Computed values

Within r²SCAN, AgCuTl2S4 (space group I-42m) (remark: without LO-TO splitting) is found to have a highest phonon wavenumber at q = 0 (without LO–TO splitting) of 291 cm⁻¹.

Within r2SCAN+U+rVV10, Rb3MnCl5 (space group I4/mcm) (remark: without LO-TO splitting) is found to have a highest phonon wavenumber at q = 0 (without LO–TO splitting) of 318 cm⁻¹.

Within r²SCAN, cobalt mononitride (CoN) (space group F-43m) (at 9 GPa) (remark: without LO-TO splitting) is found to have a highest phonon wavenumber at q = 0 (without LO–TO splitting) of 677 cm⁻¹.

chalcopyrite silver gallium telluride was studied in BLYP+D4 (remark: without LO-TO splitting), where its highest phonon wavenumber at q = 0 (without LO–TO splitting) equals 201 cm⁻¹.

cubic diamond (carbon) (+3% shear strain between [110] and [001]) was studied in r²SCAN (remark: without LO-TO splitting), where its highest phonon wavenumber at q = 0 (without LO–TO splitting) equals 1363 cm⁻¹. Measurements on unstrained C (diamond, Fd-3m) find a highest zone-centre phonon of 1332 cm⁻¹ (single crystal, T2g, Raman).

Within PET-OMat-S (machine-learned potential), PtNi2Al3 (space group P4/mmm) (remark: without LO-TO splitting) is found to have a highest phonon wavenumber at q = 0 (without LO–TO splitting) of 337 cm⁻¹.

NaSc(BH4)4 (space group Cmcm) was studied in r²SCAN (remark: has imaginary modes; without LO-TO splitting), where its highest phonon wavenumber at q = 0 (without LO–TO splitting) equals 2593 cm⁻¹.

Within r²SCAN, Zr3VP4 (space group P3m1) (remark: without LO-TO splitting) is found to have a highest phonon wavenumber at q = 0 (without LO–TO splitting) of 389 cm⁻¹.

BaTa2Se6 (space group P-31m) was studied in SevenNet-l3i5 (machine-learned potential) (remark: without LO-TO splitting), where its highest phonon wavenumber at q = 0 (without LO–TO splitting) equals 212 cm⁻¹.

Within PET-OMAD-S (machine-learned potential), In3N2Sb (space group P31m) (remark: without LO-TO splitting) is found to have a highest phonon wavenumber at q = 0 (without LO–TO splitting) of 518 cm⁻¹.

Within r2SCAN+rVV10, AgCuF5 (space group Cmcm) (remark: has imaginary modes; without LO-TO splitting) is found to have a highest phonon wavenumber at q = 0 (without LO–TO splitting) of 543 cm⁻¹.

In2GaAlP4 (space group P3m1) was studied in PBEsol (remark: without LO-TO splitting), where its highest phonon wavenumber at q = 0 (without LO–TO splitting) equals 432 cm⁻¹.

B2 PdAl was studied in optB88-vdW (remark: without LO-TO splitting), where its highest phonon wavenumber at q = 0 (without LO–TO splitting) equals 213 cm⁻¹.

Within HSEsol, PtPdAgIn (space group Pmmm) (remark: without LO-TO splitting) is found to have a highest phonon wavenumber at q = 0 (without LO–TO splitting) of 197 cm⁻¹.

Pd7Cd (space group Fm-3m) (+1.2% uniaxial strain along [110]) was studied in r²SCAN (remark: without LO-TO splitting), where its highest phonon wavenumber at q = 0 (without LO–TO splitting) equals 218 cm⁻¹.

SrCuGaN (space group P4/nmm) was studied in PBEsol (remark: without LO-TO splitting), where its highest phonon wavenumber at q = 0 (without LO–TO splitting) equals 708 cm⁻¹.

In2MnMgF6 (space group Fm-3m) was studied in HSE06 (remark: without LO-TO splitting), where its highest phonon wavenumber at q = 0 (without LO–TO splitting) equals 452 cm⁻¹.

BaZn(CO3)2 (space group R-3) was studied in r²SCAN (remark: has imaginary modes; without LO-TO splitting), where its highest phonon wavenumber at q = 0 (without LO–TO splitting) equals 1413 cm⁻¹.

Within r2SCAN+D3(BJ), zirconia (ZrO2) (space group R-3m) (remark: without LO-TO splitting) is found to have a highest phonon wavenumber at q = 0 (without LO–TO splitting) of 597 cm⁻¹. In the lab, ZrO2 (monoclinic, P21/c) shows a highest zone-centre phonon of 753 cm⁻¹ (powder, Raman spectroscopy).

Sr2FeN2 (space group C2/m) was studied in r²SCAN (remark: without LO-TO splitting), where its highest phonon wavenumber at q = 0 (without LO–TO splitting) equals 615 cm⁻¹.

Within PBEsol, NaAcSeTe (space group R3m) (remark: without LO-TO splitting) is found to have a highest phonon wavenumber at q = 0 (without LO–TO splitting) of 150 cm⁻¹.

Mg2GeO4 (space group Fd-3m) was studied in PBEsol (remark: without LO-TO splitting), where its highest phonon wavenumber at q = 0 (without LO–TO splitting) equals 745 cm⁻¹. Experiment gives Mg2GeO4 (Fd-3m) a highest zone-centre phonon of 777 cm⁻¹ (powder, Raman).

NaPt2Te3 (space group R-3m) was studied in HSE06 (remark: without LO-TO splitting), where its highest phonon wavenumber at q = 0 (without LO–TO splitting) equals 192 cm⁻¹.

Within r2SCAN+U, Ni4Ta2O9 (space group P-3c1) (remark: without LO-TO splitting) is found to have a highest phonon wavenumber at q = 0 (without LO–TO splitting) of 801 cm⁻¹.

InGa3Al4Se8 (space group P3m1) was studied in MACE-MPA-0+D3(BJ) (machine-learned potential) (remark: without LO-TO splitting), where its highest phonon wavenumber at q = 0 (without LO–TO splitting) equals 395 cm⁻¹.

CaAuZn2Si (space group I4mm) (-1.2% uniaxial strain along [100]) was studied in PBEsol (remark: without LO-TO splitting), where its highest phonon wavenumber at q = 0 (without LO–TO splitting) equals 342 cm⁻¹.

Within PBEsol, MgO (space group Fm-3m) (remark: without LO-TO splitting) is found to have a highest phonon wavenumber at q = 0 (without LO–TO splitting) of 393 cm⁻¹. Experimentally, MgO (Fm-3m) has a highest zone-centre phonon of 396 cm⁻¹ (rocksalt, single crystal, 300 K, infrared spectroscopic ellipsometry).

Within r2SCAN+U, Ti(SO3)2 (space group P21/c) (remark: without LO-TO splitting) is found to have a highest phonon wavenumber at q = 0 (without LO–TO splitting) of 1051 cm⁻¹.

Ba6PtO5 (space group C2/m) was studied in r²SCAN (remark: has imaginary modes; without LO-TO splitting), where its highest phonon wavenumber at q = 0 (without LO–TO splitting) equals 334 cm⁻¹.

BaAl2S2Se2 (space group Cccm) was studied in PET-OMAD-S (machine-learned potential) (remark: without LO-TO splitting), where its highest phonon wavenumber at q = 0 (without LO–TO splitting) equals 467 cm⁻¹.

Li9BiSb2 (space group Immm) (-0.75% biaxial strain in the (001) plane) was studied in PBEsol (remark: without LO-TO splitting), where its highest phonon wavenumber at q = 0 (without LO–TO splitting) equals 402 cm⁻¹.

Within r²SCAN, AgBiMo2O8 (space group I-4) (remark: without LO-TO splitting) is found to have a highest phonon wavenumber at q = 0 (without LO–TO splitting) of 870 cm⁻¹.